DFT results

HSE06 predicts that BiSc2TaO8 (Cmmm) has a theoretical bandgap of 1.90 eV.
HSE06 predicts that monoclinic AgBiO<sub>2</sub> (P2<sub>1</sub>/m, no. 11) has a theoretical bandgap of 2.22 eV.
HSE06 gives YAu2(SO4)4 (C2/m) a theoretical bandgap of 1.98 eV.
Experiment gives undoped As2S1.5Se1.5 (amorphous) an optical gap of 2.0 eV. HSE06 gives a random alloy of As<sub>2</sub>S<sub>1.5</sub>Se<sub>1.5</sub> (P2<sub>1</sub>/c, no. 14) a theoretical bandgap of 2.28 eV.
r2SCANh gives calcite-type FeBO3 (R-3c) a theoretical bandgap of 3.13 eV.
HSE06 gives trigonal InAl<sub>3</sub>As<sub>2</sub>P<sub>2</sub> (P3m1, no. 156) (uniaxially strained by -1% along [11-20]) a theoretical bandgap of 2.16 eV.
HSE06 gives orthorhombic potassium metaarsenate (KAsO<sub>3</sub>) (Pbcn, no. 60) a theoretical bandgap of 5.32 eV.
In the lab, BaCuTeF (P4/nmm) shows a band gap of 2.3 eV. HSE06 gives tetragonal BaCuTeF (P4/nmm, no. 129) a theoretical bandgap of 2.01 eV.
HSE06 gives triclinic CsSiS<sub>3</sub> (P-1, no. 2) (remark: doubtful: the cell's symmetry or starting geometry may have kept it from a lower structure) a theoretical bandgap of 3.33 eV.
r2SCAN+rVV10 predicts that triclinic LuBiB<sub>15</sub>C<sub>11</sub>N<sub>15</sub>H<sub>26</sub>Te<sub>3</sub> (P1, no. 1) has a theoretical bandgap of 1.53 eV.
In experiments on RbAuI3 (C2/m), the band gap is 1.11 eV (distorted double perovskite, monoclinic, powder absorption spectroscopy). HSE06 predicts that monoclinic RbAuI<sub>3</sub> (C2/m, no. 12) has a theoretical bandgap of 1.56 eV.
G0W0 with spin-orbit coupling gives Te7O6F30 (P-1) a theoretical bandgap of 6.47 eV.
DD-r2SCANH with spin-orbit coupling gives trigonal thallium molybdate a theoretical bandgap of 4.45 eV.
HSE06 predicts that CsNa2AuO2 (Pnnm) has a theoretical bandgap of 3.19 eV.
r2SCAN+rVV10 predicts that monoclinic FeVTe<sub>2</sub> (P2<sub>1</sub>/c, no. 14) has a theoretical bandgap of 0.06 eV.
HSE06 gives orthorhombic LiAuS (Fddd, no. 70) a theoretical bandgap of 2.22 eV.
HSEsol gives the (010) surface of Ba2CN2Br2 (C2/m) (9.2 Å film) a theoretical bandgap of 4.04 eV.
HSE06 gives orthorhombic Sr<sub>2</sub>Ga<sub>2</sub>Se<sub>5</sub> (Pbca, no. 61) a theoretical bandgap of 2.78 eV.
r²SCAN predicts that Pd3AuSn2 (P-3m1) has a theoretical bandgap of 0.00 eV.
r²SCAN gives monoclinic FeV<sub>2</sub>S<sub>4</sub> (C2/m, no. 12) a theoretical bandgap of 0.00 eV.
HSE06 gives Sr2PdHfO6 (Fm-3m) a theoretical bandgap of 3.23 eV.
HSE06 predicts that rhombohedral Co<sub>3</sub>CuSb<sub>12</sub> (R-3, no. 148) has a theoretical bandgap of 0.00 eV.
DD-RSH-CAM with spin-orbit coupling gives tetragonal KAg<sub>2</sub>SbS<sub>4</sub> (I-42m, no. 121) (structure relaxed with r2SCAN+rVV10) a theoretical bandgap of 1.87 eV.
In the lab, RhAs2 (P21/c) shows an optical gap of 1.15 eV (powder, 298 K, diffuse reflectance). r²SCAN predicts that RhAs2 (P21/c) has a theoretical bandgap of 0.43 eV.